We ran PBEsol on TiS2 (titanium disulphide) (I4_1/amd) and found that its cell volume per atom is 18.8 A^3/atom. Experimentally, TiS2 (C2/m) has a volume of 39.12 Å³/atom (diffraction).

We ran r2SCAN+rVV10 on Ag2O3 (silver sesquioxide) (Fdd2) and found that its cell volume per atom is 12.2 A^3/atom. As measured, it has a volume of 12.36 Å³/atom (diffraction).

We ran r2SCAN+rVV10 on Ba4NI4Cl (I222) and found that its cell volume per atom is 40.0 A^3/atom.

We ran PET-OMAD-S (machine-learned potential) on Cs3NaI4 (Pm-3m) and found that its cell volume per atom is 51.6 A^3/atom.